Calculated properties

| formula | symmetry | system | theory | remark | result | measured |
|---|---|---|---|---|---|---|
| W2MoS3Se3 | Cm | - | PET-OMAD-S+D3(BJ) (machine-learned potential) | - | formation energy -0.83 eV/atom | - |
| PtMn$_3$ | P-4m2 | - | DFT-r2SCAN | - | percent change of axes for 1 percent of volume (a) 0.31; percent change of axes for 1 percent of volume (c) 0.38 | - |
| aragonite CaCO$_3$ | Pnma | - | DFT-r2SCAN | - | volume 11.2 Å³/atom | volume 11.35 Å³/atom (diffraction) |
| rocksalt SrO | - | Sr diffusing interstitially, ion charge: 2, path: the easiest | HSE06 on a learned potential's paths | - | migration barrier 0.46 eV | - |
| NiCa$_3$Si$_3$ | C2/m | - | DFT-r2SCAN | metallic, and in good metals electrons carry most of the heat | bulk over shear modulus 1.86; longitudinal sound speed 5.62 km/s; transverse sound speed 3.14 km/s; mean sound speed 3.50 km/s; Debye temperature 378 K; minimum lattice thermal conductivity 0.87 W/(m K) | - |
| W$_2$InNaO$_8$ | P2/c | - | DFT-HSE06 | - | theoretical band gap 4.78 eV | - |
| Ru$_x$Co$_{1-x}$Si (x = 0.25) | P2$_1$3 | substitutionally disordered alloy | DFT-r2SCAN | - | density 7.22 g/cm³ | - |
| Re$_2$Ti$_2$Ba$_5$O$_{13}$ | Cmcm | - | DFT-r2SCAN | - | formation energy -2.88 eV/atom | - |
| La$_3$Te$_2$S | P-3m1 | - | r2SCAN+rVV10 | metallic, and in good metals electrons carry most of the heat | electronic thermal conductivity by Wiedemann Franz at 300 K (r2SCAN) 16 W/(m K); bulk over shear modulus 2.19; longitudinal sound speed 4.13 km/s; transverse sound speed 2.20 km/s; mean sound speed 2.46 km/s; Debye temperature 234 K; minimum lattice thermal conductivity 0.48 W/(m K) | - |
| RbPbNbS4 | P21/m | - | r2SCAN+rVV10 | - | formation energy -1.10 eV/atom | - |
| AmBa$_2$SbO$_6$ | R-3 | 121Sb nuclear gamma resonance (NGR) spectrum | DFT-r2SCAN | - | isomer shift against InSb (Sb) 7.81 mm/s; quadrupole coupling (Sb) 0.06 mm/s; field gradient Vzz (Sb) -0.14 ×10²¹ V/m²; field gradient's asymmetry (Sb) 0.00 | - |
| GaBiO$_3$ | P2$_1$/c | Zn atom occupying a Ga lattice site ($\mathrm{Zn_{Ga}}$), 1 of 8 replaced | DFT-PBEsol | - | net spin moment of the cell 1 μB; largest spin moment on one atom 0.143 μB | - |
| PdNi$_2$Se$_4$ | Fd-3m | - | DFT-r2SCAN | - | interband ε2 (3 eV) 11; interband ε2 (5 eV) 3.9 | - |
| GeSiO$_4$ | I-4 | - | DFT-r2SCAN | signs depend on the cell's orientation | electrons' part of the Pockels coefficient (r63) -0.82 pm/V; electrons' part of the Pockels coefficient (r41) -0.81 pm/V; electrons' part of the Pockels coefficient (r51) 0.38 pm/V; electrons' part of the Pockels coefficient (r13) 0.39 pm/V | - |
| Sr$_3$Se$_2$S (10-11) | P-3m1 | terminated by a half-occupied layer of S over Sr | r2SCAN+rVV10 | - | surface energy 0.81 J/m2 | - |
| MgAu4Zn2Ga | R-3m | - | DFT-r2SCAN | - | elastic constant (C11) 157 GPa; elastic constant (C12) 106 GPa; elastic constant (C13) 86.1 GPa; elastic constant (C33) 158 GPa; elastic constant (C44) 9.5 GPa; elastic constant (C14) -10.6 GPa | - |
| RuTaP | Pnma | - | HSE06+SOC | - | undoped Seebeck coefficient with scattering by density of states (300 K) -7 μV/K; undoped Seebeck coefficient with scattering by density of states (600 K) -11 μV/K; undoped Seebeck coefficient with scattering by density of states (900 K) -13 μV/K | - |
| B-Ta$_2$O$_5$ | - | Pt atom occupying a Ta lattice site ($\mathrm{Pt_{Ta}}$) | r2SCAN with HSE06 band edges | - | zero phonon line (electron capture at charge 0) 3.15 eV; relaxation energy (electron capture at charge 0) 0.87 eV; mean phonon energy (electron capture at charge 0) 70 meV; emission peak if radiative (electron capture at charge 0) 2.28 eV | - |
| MgSO3 | P21/c | - | DFT-HSE06 | - | theoretical band gap 6.45 eV | - |
| AuSr$_2$O$_2$I | R-3m | - | DFT-r2SCAN | - | volume 25.0 Å³/atom | - |
| orthorhombic F5KSe | No. 62 | - | DFT-r2SCAN | - | hole mass (along b) 11 m_e; hole mass (along c) 15 m_e; hole mass (along a) 27 m_e | - |
| PtY$_8$P$_3$Se$_4$ | R-3m | - | DFT-r2SCAN | - | interband ε2 (0.5 eV) 39; interband ε2 (0.75 eV) 29; interband ε2 (1 eV) 19; interband ε2 (1.25 eV) 7.2; interband ε2 (1.5 eV) 4.0; interband ε2 (2 eV) 3.3 | - |
| Si-terminated RuSi(111) with a K(110) overlayer | - | - | r2SCAN+rVV10 | - | work of separation 1.29 J/m²; work of adhesion (at most twice the metal's surface energy) 0.26 J/m²; contact angle 0 degrees; spacing 2.31 Å | - |
| WNbVC$_3$ | I4mm | [100] axis strained uniaxially by +1.5% | WC | - | density of states within about 0.2 eV of the Fermi level 0.481 states/eV per atom | - |